With r2SCAN+rVV10 shifted to the HSE06 gap, we obtain for PbSnI4 (lead tin iodide) (#12) a refractive index at 589 nm (perpendicular to the bc plane) of 2.74, a refractive index at 589 nm (along c) of 2.82 and a refractive index at 589 nm (along b) of 2.82. With r2SCAN shifted to the HSE06 gap + spin-orbit coupling, we obtain for Bi2Ge2Se5 (#164) a refractive index at 589 nm (across c) of 5.43 and a refractive index at 589 nm (along c) of 5.61. Calculations on LiCdCoF6 (lithium cadmium cobalt fluoride) (#15) with r2SCAN+U shifted to the HSE06 gap yield a refractive index at 589 nm (at 45° from a) of 1.57, a refractive index at 589 nm (at 45° from c) of 1.60 and a refractive index at 589 nm (along b) of 1.61. Calculations on K2Ag2HfS4 (C222) with r2SCAN+rVV10 shifted to the HSE06 gap yield a refractive index at 589 nm (along a) of 2.29, a refractive index at 589 nm (along b) of 2.26 and a refractive index at 589 nm (along c) of 2.29. With r2SCAN shifted to the HSE06 gap, we obtain for K4V2O7 (potassium pyrovanadate) (#12) a refractive index at 589 nm (at 39° from c) of 1.72, a refractive index at 589 nm (along b) of 1.82 and a refractive index at 589 nm (at 27° from a) of 1.83. With r2SCAN+rVV10 shifted to the HSE06 gap, we obtain for Cu2(NO3)4·5H2O (#15) a refractive index at 589 nm (at 65° from a) of 1.46, a refractive index at 589 nm (along b) of 1.68 and a refractive index at 589 nm (at 21° from c) of 1.75. Calculations on Sr2BeGe2O7 (#113) with r2SCAN shifted to the HSE06 gap yield a refractive index at 589 nm (across c) of 1.72 and a refractive index at 589 nm (along c) of 1.77. With r2SCAN shifted to the HSE06 gap, we obtain for KTlCdF6 (potassium thallium cadmium fluoride) (#149) a refractive index at 589 nm (across c) of 1.50 and a refractive index at 589 nm (along c) of 1.47. With r2SCAN+rVV10 shifted to the HSE06 gap, we obtain for NbBr4 (niobium tetrabromide) (#12) a refractive index at 589 nm (perpendicular to the bc plane) of 2.35, a refractive index at 589 nm (along b) of 2.88 and a refractive index at 589 nm (along c) of 2.97. With r2SCAN shifted to the HSE06 gap, we obtain for LaBi6O4(PO4)4 (#2) a refractive index at 589 nm (at 25° from a) of 2.12, a refractive index at 589 nm (at 37° from c) of 2.25 and a refractive index at 589 nm (at 53° from c) of 2.66. With r2SCAN shifted to the HSE06 gap, we obtain for AmSb3O9 (#63) a refractive index at 589 nm (along a) of 1.88, a refractive index at 589 nm (along b) of 1.93 and a refractive index at 589 nm (along c) of 1.98. Calculations on Rb2SrZn2Se4 (C2/m) with r2SCAN+rVV10 shifted to the HSE06 gap yield a refractive index at 589 nm (at 9° from c) of 2.25, a refractive index at 589 nm (along b) of 2.30 and a refractive index at 589 nm (nearly perpendicular to the bc plane) of 2.30. Calculations on orthorhombic perovskite copper selenite with r2SCAN shifted to the HSE06 gap yield a refractive index at 589 nm (along a) of 2.17, a refractive index at 589 nm (along b) of 2.27 and a refractive index at 589 nm (along c) of 2.09. Calculations on C10H19NO6 (P1) with r2SCAN+rVV10 shifted to the HSE06 gap yield a refractive index at 589 nm (at 40° from a) of 1.60, a refractive index at 589 nm (at 8° from c) of 1.61 and a refractive index at 589 nm (at 24° from b) of 1.63. Calculations on AlCm3S6 (#36) with r2SCAN shifted to the HSE06 gap yield a refractive index at 589 nm (along a) of 2.61, a refractive index at 589 nm (along b) of 2.54 and a refractive index at 589 nm (along c) of 2.59. Calculations on RbCdCl3 (Pnma) with r2SCAN+rVV10 shifted to the HSE06 gap yield a refractive index at 589 nm (along a) of 1.77, a refractive index at 589 nm (along b) of 1.79 and a refractive index at 589 nm (along c) of 1.78. Measurements on RbCdCl3 (Pnma) find a refractive index of 1.696 (powder, at 589 nm, middle principal value, grain immersion in white light). With r2SCAN+rVV10 shifted to the HSE06 gap, we obtain for CaPu2Br6 (calcium plutonium bromide) (#12) a refractive index at 589 nm (along b) of 1.36, a refractive index at 589 nm (along c) of 1.91 and a refractive index at 589 nm (along a) of 1.99. With r2SCAN+rVV10 shifted to the HSE06 gap, we obtain for KNaTiS3 (potassium sodium titanium sulfide) (#63) a refractive index at 589 nm (along a) of 2.31, a refractive index at 589 nm (along b) of 2.35 and a refractive index at 589 nm (along c) of 2.76. With r2SCAN+rVV10 shifted to the HSE06 gap, we obtain for K2ZnSiSe4 (Fddd) a refractive index at 589 nm (along a) of 2.30, a refractive index at 589 nm (along b) of 2.17 and a refractive index at 589 nm (along c) of 2.20. With r2SCAN shifted to the HSE06 gap, we obtain for TlIrF6 (thallium iridium fluoride) (#166) a refractive index at 589 nm (across c) of 1.87 and a refractive index at 589 nm (along c) of 1.71. With r2SCAN shifted to the HSE06 gap, we obtain for CsRbK2Sb2O5 (#8) a refractive index at 589 nm (at 16° from a) of 1.77, a refractive index at 589 nm (along b) of 1.85 and a refractive index at 589 nm (at 25° from c) of 1.86. Calculations on CsBrF (#139) with r2SCAN+rVV10 shifted to the HSE06 gap yield a refractive index at 589 nm (across c) of 1.58 and a refractive index at 589 nm (along c) of 2.24. Calculations on Ag2GeTe2S (#36) with r2SCAN+rVV10 shifted to the HSE06 gap yield a refractive index at 589 nm (along a) of 3.00, a refractive index at 589 nm (along b) of 3.09 and a refractive index at 589 nm (along c) of 3.12. With r2SCAN+U shifted to the HSE06 gap, we obtain for Ba2AgCo3F12 (barium silver cobalt fluoride) (#12) a refractive index at 589 nm (at 10° from c) of 1.61, a refractive index at 589 nm (along b) of 1.62 and a refractive index at 589 nm (at 42° from a) of 1.69.